crystal, symmetry, theory, heat capacity at constant pressure at 300 K by PBEsol [J/(mol K)], experiment
NbB2 (niobium boride), P63/mmc, "PBEsol, quasi-harmonic to first order, at constant pressure", 54.6, "NbB2 (P6/mmm): heat capacity = 49.41 J/(mol K) (298.16 K, drop calorimetry)"
NiSi2P3, Cmc21, "PBEsol, quasi-harmonic to first order, at constant pressure, with the electrons' part, if any", 124.8, -
Mo3Sb7 (molybdenum antimonide), Im-3m, "PBEsol, quasi-harmonic to first order, at constant pressure, with the electrons' part, if any", 248, -
Th4Si3 (thorium silicide), I-43d, "PBEsol, quasi-harmonic to first order, at constant pressure, with the electrons' part, if any", 169.4, -
LaAgAu intermetallic, Pnma, "PBEsol, quasi-harmonic to first order, at constant pressure, with the electrons' part, if any", 76.8, -
ScTi2B6 (scandium titanium boride), P6/mmm, "PBEsol, quasi-harmonic to first order, at constant pressure", 136.8, -
Ir4Zn3Ge (iridium zinc germanide), Im-3m, "PBEsol, quasi-harmonic to first order, at constant pressure, with the electrons' part, if any", 195.2, -
PbLu2Se4 (lead lutetium selenide), Cmc21, "PBEsol, quasi-harmonic to first order, at constant pressure, with the electrons' part, if any", 172.2, -
Sm2O2(CN2), P-3m1, "PBEsol, quasi-harmonic to first order, at constant pressure", 130.9, -
SrLu2O4, Cmcm, "PBEsol, quasi-harmonic to first order, at constant pressure, with the electrons' part, if any", 149.1, -
LaNiPH2, P63/mmc, "PBEsol, quasi-harmonic to first order, at constant pressure, with the electrons' part, if any", 79.0, -
Nb3Te4, P63/m, "PBEsol, quasi-harmonic to first order, at constant pressure, with the electrons' part, if any", 170.1, -
Pd3Tl2Te2 (palladium thallium telluride), R-3m, "PBEsol, quasi-harmonic to first order, at constant pressure", 178.5, -
Ba2Pd3Ge5, Ibam, "PBEsol, quasi-harmonic to first order, at constant pressure, with the electrons' part, if any", 252, -
LiSrBi intermetallic, P4/nmm, "PBEsol, quasi-harmonic to first order, at constant pressure", 72.0, -
CaAgP (calcium silver phosphide), P-62m, "PBEsol, quasi-harmonic to first order, at constant pressure", 72.3, -
YbAg4 intermetallic, Pnma, "PBEsol, quasi-harmonic to first order, at constant pressure, with the electrons' part, if any", 130.5, -
CsCl-type YbPd, -, "PBEsol, quasi-harmonic to first order, at constant pressure, with the electrons' part, if any", 53.0, -
Ti2Be17, R-3m, "PBEsol, quasi-harmonic to first order, at constant pressure, with the electrons' part, if any", 312, -
ScSbTe, P4/nmm, "PBEsol, quasi-harmonic to first order, at constant pressure", 74.7, -
Ba2TaNb4O9, P4/mmm, "PBEsol, quasi-harmonic to first order, at constant pressure, with the electrons' part, if any", 325, -
ZrTcSi (zirconium technetium silicide), P-62m, "PBEsol, quasi-harmonic to first order, at constant pressure", 67.2, -
LaIrSi3 (lanthanum iridium silicide), I4mm, "PBEsol, quasi-harmonic to first order, at constant pressure, with the electrons' part, if any", 114.5, "heat capacity = 106 J/(mol K) (BaNiSn3-type tetragonal, ceramic, 300 K, relaxation calorimetry)"
LiGaO2 (lithium gallium oxide), I-42d, "PBEsol, quasi-harmonic to first order, at constant pressure, with the electrons' part, if any", 74.4, -